- Heusler Co2MnGa, double counting: fixed, kelvin: 600: PBEsol+DMFT at 600 K with a fixed double counting, paramagnetic paramagnet's gap by DMFT 0.0 eV, paramagnet's largest lasting local moment along one axis by DMFT 3.3 μB, largest instantaneous local moment along one axis by DMFT 3.50 μB; vs measured: Co2MnGa (Fm-3m): band gap 0 eV (a metal, no gap)
- MAX-phase Ti2GeC: PBEsol, at 300 K with vibrations volume at 300 K with vibrations by PBEsol 13.14 Å³ per atom
- Ra2SrCl6 in Immm: r2SCAN+rVV10 magnetic moment 0.0 μB per atom
- 9R Li in R-3m: PET-OMat-S (machine-learned potential) volume 20 Å³ per atom; vs measured: volume 21.06 Å³/atom (20 K, diffraction)
- Be2P2O7 in C2/m: DFT-HSE06 theoretical least direct gap 8.28 eV
- Nb2MoO6(SeO4)2 in C2: HSE06+D3 formation energy -1.5 eV per atom
- LiSr3TaO6 in R-3c: DFT-HSE06 theoretical band gap 5.4 eV
- (10-10)-oriented MgCr2Te3 surface in P6_3/mmc: RPBE adsorption energy of H by RPBE -0.12 eV, adsorption energy of CO by RPBE -0.34 eV, adsorption energy of H less that of CO by RPBE 0.22 eV
- SrCaSn in Pnma: r2SCAN+rVV10 electron effective mass 0.26 electron masses
- TaRuCN in P3m1: DFT-PBEsol resistivity times mean free path, ρλ (in the basal plane) 16.17 10⁻¹⁶ Ω m², resistivity times mean free path, ρλ (along c) 7.258 10⁻¹⁶ Ω m²
- Pr3Au6Sn5 in Pmmn: DFT-r2SCAN volume 23 Å³ per atom
- cooperite (PtS), -0.75% uniaxial deformation along [001]: revTPSS theoretical smallest direct gap 0.591 eV; vs measured: PtS (tetragonal, B17, P42/mmc): band gap 0.64 eV (polycrystal, thermal gap, p-type)
- B2 MgAg in Pm-3m, +4.5% biaxial strain in the (001) plane: PBE+D3(BJ) (remark: doubtful: the k-mesh, or the interpolation on it, may be too coarse; without LO-TO splitting) highest zone-center phonon 203 cm⁻¹
- Ruddlesden–Popper Li2La2Ti3O10: DFT-r2SCAN volume 12 Å³ per atom
- kesterite Cu2ZnSnS4: DFT-r2SCAN theoretical Kane energy of the transition across the least direct gap 1.16 eV
- rock-salt ScBi in Fm-3m: DFT-PBEsol volume 26 Å³ per atom
- TiSnF6 in R-3: DFT-HSE06 theoretical least direct gap 3.80 eV
- BaZnAl in P-6m2: DFT (LDA) formation energy -0.2 eV per atom
- Sr3HfTi2O9 in P4/mmm, +1.6% (110) biaxial strain: DFT-PBEsol theoretical band gap 1.7 eV
- InGa2N3 in Cm, +3% (001) biaxial strain: DFT-PBEsol hole mass (harmonic mean over directions) 0.246 m_e, energy relative to the unstrained cell 22.33 meV/atom, mean in-plane stress, positive in tension 9.092 GPa
- Cs2KOsO6 in Fmm2, pH: 7: a Pourbaix diagram (r2SCAN, with tabulated energies of ions and oxides) driving force to decompose in water at pH 7 and 1.23 V 0.38 eV per atom, share of its atoms other than O and H that dissolve or leave as gas at pH 7 and 1.23 V 100 %, volume of the solids with oxygen that it turns into at pH 7 and 1.23 V, over its own 0.0
- BPS4 in I222: the Bethe-Salpeter equation (on r2SCAN's bands) binding energy of the lowest singlet exciton by the Bethe-Salpeter equation 0.737 eV, height of the lowest singlet exciton above the lowest triplet 234.5 meV
- NaCrCl3 in Cc: r2SCAN+rVV10 lead of parallel spins with both orders on one structure 10.7 meV per magnetic atom, change of the lead of parallel spins for each 1% more volume -0.64 meV per magnetic atom, excess volume of parallel spins over the opposed order -0.26 %, size of the moments with parallel spins over that in the opposed order 1.00
- zinc-blende ZnO, +1.2% uniaxial deformation along [110]: PET-MAD-S 1.6 (machine-learned potential) energy relative to the unstrained cell 0.502 meV/atom, uniaxial stress, positive in tension 1.205 GPa
- Bi3TeS2 in P-3m1: r2SCAN+rVV10 formation energy -0.3 eV per atom
- SbF3 in R3m: r2SCAN+rVV10 density 4.69 g/cm³, cohesive energy 3.87 eV/atom; vs measured: SbF3 (Ama2): cohesive energy 3.66 eV per atom (heats of formation); SbF3 (orthorhombic, Ama2): density 4.379 g/cm³ (294 K)
- Li4FePt5 in P-6m2: DFT-r2SCAN formation energy -0.5 eV per atom
- Ca3Ga4MoO12 in Ia-3: DFT (LDA) density 5.00 g/cm³
- Mg3In2N4 in P-3m1: DFT-r2SCAN electronic permittivity by r2SCAN 7.00
- Zn2P2Se6 in P-31m: DFT-r2SCAN density-of-states mass of the electrons 0.21 mₑ, electron mass in the lightest direction 0.15 mₑ, electron mass in the heaviest direction 0.46 mₑ, electrons' distance to the next band at their edge 1.06 eV, density-of-states mass of the holes 1.01 mₑ, hole mass in the lightest direction 0.42 mₑ
- AlVO4 in Fd-3m: DFT-r2SCAN formation energy -2.7 eV per atom
- GdBrCl2 in C2/m: r2SCAN+rVV10 formation energy -2.4 eV per atom